formula  symmetry  case  theory  remark  result  lab value
rhombohedral cadmium hexafluorozirconate (CdZrF$_6$)  R$\bar{3}$  -  r²SCAN  -  density 3.90 g/cm³; cohesive energy 4.94 eV/atom  -
hexagonal La$_3$Sn  P6$_3$/mmc  -  r2SCAN+rVV10  -  field gradient Vzz at La -4.96 10²¹ V/m²; asymmetry η of the gradient at La 0.94; frequency of ¹³⁹La's highest NQR line 4.79 MHz  -
hexagonal YbPtP  P$\bar{6}$m2  -  r²SCAN  -  formation energy -1.36 eV/atom  -
tetragonal AlB$_2$N$_3$  I$\bar{4}$m2  under biaxial strain of +1% in the (100) plane, other dimensions fixed  PBEsol+D3(BJ)  doubtful  hole mass (harmonic mean over directions) 0.787 m_e  -
tetragonal WMoCuAl$_5$  P4/mmm  -  EAM (force field)  without LO-TO splitting  highest zone-center phonon frequency 288 cm-1  -
O3-LCO  -  -  WC  -  hole mass (harmonic mean over directions) 3.740 m_e  -
cubic Hf$_3$ZrN$_4$  Pm$\bar{3}$m  -  PBEsol  -  density 12.35 g/cm³; mean distance to the nearest neighbour 2.255 Å; lattice constant a 4.511 Å; mean distance from Zr to its 6 nearest neighbours 2.255 Å; mean distance from Hf to its 6 nearest neighbours 2.255 Å  -
wurtzite zinc sulphide  -  +1.6% uniaxial strain parallel to [0001]  LDA  -  volume 19.1 Å³/atom  unstrained ZnS (P63mc): volume 19.81 Å³/atom (diffraction)